Thermal expansion at 300 K: calculated and measured

Fe2AlB2 MAB phase. Experiment gives 13.5 10⁻⁶/K (polycrystal, 295 to 1348 K, dilatometry). Calculations give 7.2 10⁻⁶/K with r²SCAN.

xenotime YPO4. In the lab it is 5.4 10⁻⁶/K (xenotime, high-temperature XRD), 6.2 10⁻⁶/K (zircon, 293 to 1273 K, dilatometer) and 5.7 10⁻⁶/K (zircon, 298 to 1273 K, dilatometer). Calculations give 4.476 10⁻⁶/K with r²SCAN, 4.626 10⁻⁶/K with GGA-PBEsol and 4.663 10⁻⁶/K with PET-OMAD-S (machine-learned potential).

zinc-blende AlSb. Measurements give 4.2 10⁻⁶/K (sphalerite, 300 K), 4.88 10⁻⁶/K (300 K), 4 10⁻⁶/K (cubic) and 3.7 10⁻⁶/K (zincblende, 300 K). Calculations give 3.776 10⁻⁶/K with DFT-LDA, 3.942 10⁻⁶/K with GGA-PBEsol and 4.952 10⁻⁶/K with GGA-PBE.

zinc-blende AlAs. In the lab it is 5.2 10⁻⁶/K (sphalerite, 300 to 1100 K, mean, from lattice parameter data). Calculations give 4.754 10⁻⁶/K with GGA-PBE, 3.761 10⁻⁶/K with DFT-LDA and 4.5 10⁻⁶/K with r²SCAN.